First-principles data

kesterite Cu₂ZnSnSe₄, (110) plane strained biaxially by +0.75% / DFT (PBEsol) / volume 22.9 Å³/atom; vs experiment: unstrained Cu2ZnSnSe4 (I-42m): volume 22.93 Å³/atom (diffraction)
SrSeF₆ (space group C2/m, no. 12) / DFT (PBEsol) (remark: without LO-TO splitting) / maximum zone-center phonon frequency (no LO-TO splitting) 568 cm⁻¹
RhCuAl6 (space group Cmmm) / r2SCAN meta-GGA / volume 14.7 Å³/atom
C₁₀H₁₅N₃O₂ (space group P2/c, no. 13) / r2SCAN+rVV10 / K0 13 GPa
rock-salt BaS (space group Fm-3m) / DFT (PBEsol) / high-frequency dielectric constant 4.99; vs experiment: electronic permittivity 4.5 (rock-salt)
La7AgMn8O24 (space group Pm-3m) / r2SCAN+U / magnetic moment per atom 0.75 Bohr magnetons per atom
amorphous Sc₀.₉Ca₀.₁O₁.₄₅/4H-SiC gate stack / r2SCAN with hybrid band edges (remark: a learned potential made the glass; this method failed a lab check: barrier for electrons) / CBO (Sc₀.₉Ca₀.₁O₁.₄₅ − 4H-SiC) 0.616 eV
Sc₃CoGa₂ (space group Pnma, no. 62) / r2SCAN meta-GGA / volume 18.6 Å³/atom
MnZrTaO₆ (space group P4₂nm, no. 102) / r2SCAN+U (remark: has imaginary modes; without LO-TO splitting) / maximum zone-center phonon frequency (no LO-TO splitting) 807 cm⁻¹
(0001) Zr₁₀Al₆O surface (space group P-31m, no. 162), outermost layer half a layer of Zr₂O, subsurface Zr₃Al₃ / r2SCAN meta-GGA / surface energy γ 1.66 J/m2
BiScO₃ (space group Pnma, no. 62), vacant Bi site (VBi), 4c site (0.11, 0.25, 0.19) / r2SCAN with HSE06 band edges (remark: The perfect crystal gains by a distortion that a defect or a carrier set off in another calculation, so it is probably unstable at 0 K, and these numbers are for the undistorted form) / number of unpaired electrons in the +1 charge state 0.00 / number of unpaired electrons in the 0 charge state 1 / number of unpaired electrons in the -1 charge state 0.00 / number of unpaired electrons in the -2 charge state 1 / number of unpaired electrons in the -3 charge state 0.00
HfZrC₂ (space group R-3m, no. 166) / r2SCAN meta-GGA (remark: metallic, and in good metals electrons carry most of the heat) / electronic thermal conductivity from the Wiedemann–Franz law at 300 K 47 W/m·K / Pugh ratio (K/G) 1.30 / longitudinal elastic wave velocity (vl) 7.10 km s⁻¹ / transverse sound velocity 4.37 km s⁻¹ / average sound velocity 4.83 km s⁻¹ / T_Debye 615 K / minimum lattice thermal conductivity κ_min 1.6 W/m·K
SrMgCdAs2O8 (space group R3) / r2SCAN+D3(BJ) / volume 12.4 Å³/atom
TiAl₃(112) on top of ferroelectric orthorhombic HfO₂(110), coincidence cell 2 / r2SCAN+rVV10 (remark: this method failed a lab check: work of separation) / ideal work of separation (W_sep) 1.56 J/m2
Cd3HgTl4Cl4 (space group I-42m), +2.4% biaxial strain in the (001) plane, other dimensions held / DFT (PBEsol) (remark: doubtful) / D(E) averaged from about 0.4 eV below to about 0.4 eV above EF 0.094 states/eV per atom
ZrTaNb2 (space group P4/mmm) / r2SCAN meta-GGA / L* (CIELAB colour) 77 / a* value 8 / CIE b* 3 / CIELAB chroma 9
garnet Y₃Al₅O₁₂, N–vacancy pair moving on the O sublattice, 1- charge state / RPA+ on HSE06's orbitals (remark: At the highest saddle the closed shell isn't the lowest electronic state; The program warned of gap_may_close; this method missed its lab check) / energy barrier to migration along [1 -1 -1] 3.51 eV
ZnSbSe₂S (space group P-1, no. 2) / r2SCAN+D4 / volume 24.5 Å³/atom
weberite Na₂MgInF₇ / r2SCAN meta-GGA / elastic constant C11 109 GPa / elastic constant C12 33.7 GPa / elastic constant C13 32.3 GPa / elastic constant C22 115 GPa / elastic constant C23 35.0 GPa / elastic constant C33 91.2 GPa
(101) BaCr₂As₂ surface (space group I4/mmm, no. 139), outermost layer As, subsurface Cr / r2SCAN meta-GGA / WF 4.34 eV
substitutional Ga on the Ge/Si site at the Ti₅Si₃(0001)/Si₀.₅Ge₀.₅(111) interface, 1.88 × 10¹⁴ atoms per square centimeter / HSE06 hybrid DFT (remark: another sort of site lies lower; the contact is strongly strained; an idealized interface; the same calculation in r2SCAN failed its lab check) / dopant energy at the interface relative to that in bulk Si₀.₅Ge₀.₅ -0.97 eV / dopant energy at the interface relative to that in bulk Ti₅Si₃ -1.04 eV / energy of partitioning from Si₀.₅Ge₀.₅ into Ti₅Si₃ 0.06 eV
ZnSbO2Br (space group P21/m) / r2SCAN+rVV10 / nearest-neighbour Zn–O distance 1.99 angstrom / nearest-neighbour Sb–O distance 2.01 angstrom / nearest-neighbour Zn–Br distance 2.36 angstrom
CaNi₄Si₄ (space group I4/m, no. 87) / r2SCAN meta-GGA / Ca 3d contribution to N(EF) in states per eV per Ca atom 0.21 / Ni 3d contribution to N(EF) in states per eV per Ni atom 0.13 / Si 3p contribution to N(EF) in states per eV per Si atom 0.12
LaCuOS (space group P4/nmm, no. 129), vacant O site (VO) / DD-RSH-CAM (remark: further charges may be stable) / ε(+2/+1) − Ev 1.55 eV / Ec − ε(+2/+1) 1.99 eV / ε(+1/0) − Ev 2.51 eV / Ec − ε(+1/0) 1.04 eV
HgAlSI (space group P3m1, no. 156) / DD-RSH-CAM / computed direct gap Eg,dir 2.089 eV
La₂Ni₅Cu₅ (space group Pmmm, no. 47) / r2SCAN meta-GGA / volume-specific absorption cross-section σ_abs/V of a small sphere in H₂O (400–700 nm) 17 μm²/μm³ / volume-specific absorption cross-section σ_abs/V of a small sphere in H₂O (700–1350 nm) 3.8 μm²/μm³
Sc₅Ga₃ (space group P6₃/mcm, no. 193) / RPBE / lattice constant a 8.191 angstrom / lattice constant c 6.019 angstrom; vs experiment: a = 8.067, c = 6.036 Å (Si3Mn5 type)
Fe2CoNi3 (space group P2/m) / optPBE-vdW / magnetic moment per atom 1.48 Bohr magnetons per atom
Ag₃SnF₇ (space group Cm, no. 8) / r2SCAN meta-GGA / EFG Vzz (Sn) 2.86 ×10²¹ V/m² / asymmetry parameter of the electric field gradient at Sn 0.45
Cd₃ZnO₄ (space group Pmn2₁, no. 31) / HSE06 hybrid DFT / computed minimum vertical gap between the valence and conduction bands 1.30 eV / computed energy gap including spin-orbit interaction 1.29 eV; vs experiment: Cd3ZnO4 (alloy, Fm-3m): optical gap 2.8 eV
LaPd4In3 (space group R-3m) / r2SCAN meta-GGA / La 5d contribution to N(EF) in states per eV per La atom 0.87 / La 4f contribution to N(EF) in states per eV per La atom 0.078 / Pd 4d contribution to N(EF) in states per eV per Pd atom 0.21 / In 5s contribution to N(EF) in states per eV per In atom 0.081 / In 5p contribution to N(EF) in states per eV per In atom 0.42
Cu2CdSnTe2Se2 (space group Fmm2), (111) surface, ending in half a plane of Se over Cd / r2SCAN+rVV10 / WF 5.02 eV